Calculated properties

1. AuP$_{2}$Pd (space group P$\bar{3}$m1, #164), 2 GPa: PBEsol average DOS within approximately ±0.2 eV of the Fermi level 0.442 states/eV per atom, Fermi velocity averaged over the Fermi surface 6.107 10⁵ m/s, C$_{11}$ 173.2 GPa, C$_{12}$ 144.6 GPa, C$_{13}$ 115.2 GPa, C$_{33}$ 279.5 GPa
2. C$_{12}$H$_{16}$N$_{2}$ (space group P2$_{1}$/c, #14): HSE06 theoretical energy gap 6.98 eV
3. N$_{2}$TiZr (space group C2, #5), -4.5% (010) biaxial strain, out-of-plane dimension fixed: HSEsol average DOS within approximately ±0.4 eV of the Fermi level 0.285 states/eV per atom
4. Sr3GeO5 (space group P4/ncc), O vacancy, site 4c at 0.25 0.25 0.29, in the growth that favours it most: r²SCAN with HSE06 band edges (remark: further charges may be stable) formation energy (E$_{F}$ = E$_{g}$/2) 0.36 eV
5. Mo$_{3}$Se$_{2}$SnTe$_{6}$ (space group P3m1, #156): r²SCAN+rVV10 lowest zone-center optical phonon frequency (negative if imaginary) 10.32 cm^-1
6. LiS$_{2}$Sc (space group R$\bar{3}$m, #166): r²SCAN's bands fitted to HSE06's (with spin-orbit coupling) electronic band gap used (HSE06 hybrid functional, spin-orbit effects included) 2.46 eV
7. BaPtAs (space group P213), holes: HSE06 + spin-orbit coupling (PF/τ)_max (300 K) 3.6 ×10¹⁰ W/(m K² s), (PF/τ)_max (600 K) 4.1 ×10¹⁰ W/(m K² s), (PF/τ)_max (900 K) 1.3 ×10¹⁰ W/(m K² s)
8. ZnSnWO6 (space group P-31c): r2SCAN dimensionless Fröhlich coupling strength for electrons 2.68, electron-polaron binding energy E$_{b}$ 197 meV, e⁻ polaron eff. mass 2.4 m_e, ⟨ħω_LO⟩ 70 meV
9. Fm-3m CoSi2(111) on F-43m BAs(110): r²SCAN+rVV10 (remark: this method failed a lab check: work of separation) ideal work of separation 1.78 J/m^2
10. Mg2Fe3Al (space group R-3m): PBEsol (remark: without LO-TO splitting) highest-frequency Γ mode without LO–TO splitting 417 cm^-1
11. Al$_{2}$Pd$_{8}$Zn (space group Immm, #71): r2SCAN unscreened Drude ħω_p 4.42 eV, unscreened plasma energy (minimum over polarisation directions) 4.03 eV, localised surface plasmon Q factor (−ε$_{1}$/ε$_{2}$) for 633 nm light 0.30, percentage of solar radiation absorbed by an opaque slab 36 %, T$_{vis}$ of a 10 nm film 23 %, width of the hyperbolic region 0.00 eV
12. In$_{3}$Sc$_{3}$Te$_{8}$U (space group R$\bar{3}$m, #166): r²SCAN+rVV10 scandium 3d occupation number per atom 1.7, occupied Sc 3d band center relative to the Fermi level -2.42 eV, indium 5s occupation number per atom 1.8, occupied In 5s band center relative to the Fermi level -3.61 eV, indium 5p occupation number per atom 1.2, uranium 6d occupation number per atom 2.4
13. O$_{7}$RbSbZn$_{4}$ (space group P6$_{3}$mc, #186): r2SCAN electron DOS effective mass 0.22 m_e, effective DOS N$_{c}$ (T = 300 K) 2.5e+18 cm⁻³, splitting between the lowest and second-lowest conduction bands 1.86 eV, hole effective mass 3.4 m_e, m$_{dh}$* 9.5 m_e, N$_{V}$ (300 K) 7.3e+20 cm⁻³
14. CaNi$_{2}$P$_{4}$ (space group I4/mmm, #139): r2SCAN elastic shear modulus 49.2 GPa, tensile modulus 129 GPa, Poisson coefficient 0.31, mass per unit volume 4.09 g cm⁻³, modulus of hydrostatic compression 115 GPa, universal anisotropy index (5G_V/G$_{R}$ + K$_{V}$/K$_{R}$ − 6) 0.35
15. lead borophosphate (space group P3$_{1}$21, #152), hole-type charge carriers: r²SCAN + spin-orbit coupling Seebeck coefficient at room temperature and a carrier concentration of 1e+18 cm⁻³ 698 uV/K, Seebeck coefficient at room temperature and a carrier concentration of 1e+19 cm⁻³ 500 uV/K, Seebeck coefficient at room temperature and a carrier concentration of 1e+20 cm⁻³ 301 uV/K, Seebeck coefficient at room temperature and a carrier concentration of 1e+21 cm⁻³ 94 uV/K
16. Cs$_{5}$F$_{12}$Fe$_{2}$Li (space group R$\bar{3}$m, #166): r²SCAN+U cesium 5p occupation number per atom 6.0, centre of gravity of the occupied Cs 5p states with respect to the top of the valence band -5.29 eV, iron 3d occupation number per atom 5.5, centre of gravity of the occupied Fe 3d states with respect to the top of the valence band -4.86 eV, fluorine 2p occupation number per atom 5.8, centre of gravity of the occupied F 2p states with respect to the top of the valence band -1.81 eV
17. Pm$\bar{3}$m PbTiO$_{3}$(100)/R$\bar{3}$m SmSI(0001) interface: r²SCAN+rVV10 ideal work of separation 0.25 J/m^2, shortest interatomic distance across the interface 3.38 Å, interface dipole -0.15 eV
18. NaMgP (space group P4/nmm): r2SCAN E$_{hull}$ 0.0 meV per atom, cohesion energy 2.83 eV atom⁻¹, mass per unit volume 2.00 g cm⁻³
19. potassium metatantalate (space group Pm$\bar{3}$m, #221): PBE formation enthalpy -2.66 eV atom⁻¹ [expt.: formation enthalpy -1408 kJ/mol (perovskite, powder, calorimetry)]
20. BrF$_{2}$In (space group C2/m, #12): r²SCAN+rVV10 formation enthalpy -2.16 eV atom⁻¹
21. BaBiFSe$_{2}$ (space group P4/nmm, #129): HSE06 + spin-orbit coupling intrinsic Seebeck coefficient at room temperature -422 uV/K, intrinsic Seebeck coefficient at 600 K -273 uV/K, intrinsic Seebeck coefficient at 900 K -228 uV/K
22. Ba$_{2}$Se$_{2}$SiTe$_{2}$ (space group P2$_{1}$/m, #11), T = 300 K: r²SCAN+rVV10 50% thermal conductivity accumulation frequency 29 cm^-1, 90% thermal conductivity accumulation frequency 88 cm^-1
23. P$_{6}$Sc$_{5}$Zr (space group C2/m, #12): r2SCAN Sc 3d partial density of states at the Fermi level per eV per Sc atom 0.23, Zr 4d partial density of states at the Fermi level per eV per Zr atom 0.39, P 3p partial density of states at the Fermi level per eV per P atom 0.069
24. Rb6HBr3Cl2 (space group C2/m): r²SCAN+rVV10 distance between the nearest rubidium and hydrogen atoms 3.15 Å, distance between the nearest rubidium and chlorine atoms 3.27 Å, distance between the nearest rubidium and bromine atoms 3.36 Å
25. Pm$\bar{3}$m ThRh$_{3}$(110)/I4/mmm Bi$_{2}$O$_{2}$Te(103) interface: r²SCAN+rVV10 (remark: this method failed a lab check: work of separation) ideal work of separation 2.41 J/m^2
26. sodium zinc orthosilicate (space group Pc, #7): HSE06 theoretical smallest direct band-gap energy E$_{g}$,dir 5.23 eV, mass per unit volume 3.35 g cm⁻³, formation energy with respect to competing phases -25 meV per atom [expt.: density 3.4 g/cm³ (single crystal)]
27. F$\bar{4}$3m TmNiSb(110)/Cmc2$_{1}$ K$_{2}$S$_{3}$(110) heterojunction: r²SCAN+rVV10 with HSE06 band edges (remark: 4f levels left out) VBM of the film relative to the substrate 0.69 eV, CBM of the film relative to the substrate -1.29 eV
28. TiCoRuZn (space group F-43m): r2SCAN Ti 3d partial density of states at the Fermi level per eV per Ti atom 0.87, Co 3d partial density of states at the Fermi level per eV per Co atom 1.08, Ru 4d partial density of states at the Fermi level per eV per Ru atom 0.70, Zn 3d partial density of states at the Fermi level per eV per Zn atom 0.032
29. CrIr$_{4}$Ti$_{5}$ (space group P4/mmm, #123): r2SCAN mean atoms-in-molecules (AIM) charge on Ti 1.43 e, mean atoms-in-molecules (AIM) charge on Cr -0.73 e, mean atoms-in-molecules (AIM) charge on Ir -1.61 e
30. AgAsBaSe$_{3}$ (space group C2/m, #12): r²SCAN+rVV10 formation enthalpy -0.87 eV atom⁻¹
31. SrWO4 (space group P4/nbm): r2SCAN volume 14.6 A^3/atom
32. Cl$_{8}$MnSnSr$_{2}$ (space group P2/m, #10): r²SCAN+U+rVV10 manganese 3d occupation number per atom 5.2, centre of gravity of the occupied Mn 3d states with respect to the top of the valence band -3.11 eV, tin 5s occupation number per atom 2.0, centre of gravity of the occupied Sn 5s states with respect to the top of the valence band -4.42 eV, tin 5p occupation number per atom 1.3, chlorine 3p occupation number per atom 5.7